DFT results

NiPd$_2$Co (Cm, No. 8) | optB88-vdW | volume: 13.2 Å³ per atom
AlAu$_2$Li (Fm-3m, No. 225) | PET-OMAD-S (machine-learned potential) | volume: 14.9 Å³ per atom
Fe$_3$Mn$_2$F$_{15}$ (C2, No. 5) | r²SCAN+U | max. AM spin splitting: 0.32 eV | average altermagnetic spin splitting: 0.122 eV
LiCrVF6 (P-31c) | r²SCAN | mass per unit volume: 3.84 g cm⁻³ | decomposition energy (negative if stable): -10 meV atom⁻¹ | crystal binding energy relative to isolated atoms: 4.80 eV per atom
gray antimony (Sb) | PBE+D3(BJ) | volume: 29.7 Å³ per atom; vs measured: volume 29.99 Å³/atom (78 K, diffraction)
WMoAgAl5 (P4/mmm) | r²SCAN | Hill shear modulus: 99.88 GPa | E$_{VRH}$: 247.3 GPa | elastic tensor component C$_{11}$: 254.6 GPa | elastic tensor component C$_{12}$: 150.3 GPa | elastic tensor component C$_{13}$: 77.74 GPa | elastic tensor component C$_{33}$: 297.6 GPa
AlRbSiTe$_4$ (P4/nbm, No. 125) | r²SCAN+rVV10 | mass per unit volume: 4.20 g cm⁻³ | decomposition energy (negative if stable): 10 meV atom⁻¹ | crystal binding energy relative to isolated atoms: 3.37 eV per atom
ThNCl (P4/nmm, No. 129) | r²SCAN+D4 | mass per unit volume: 8.07 g cm⁻³ | decomposition energy (negative if stable): -323 meV atom⁻¹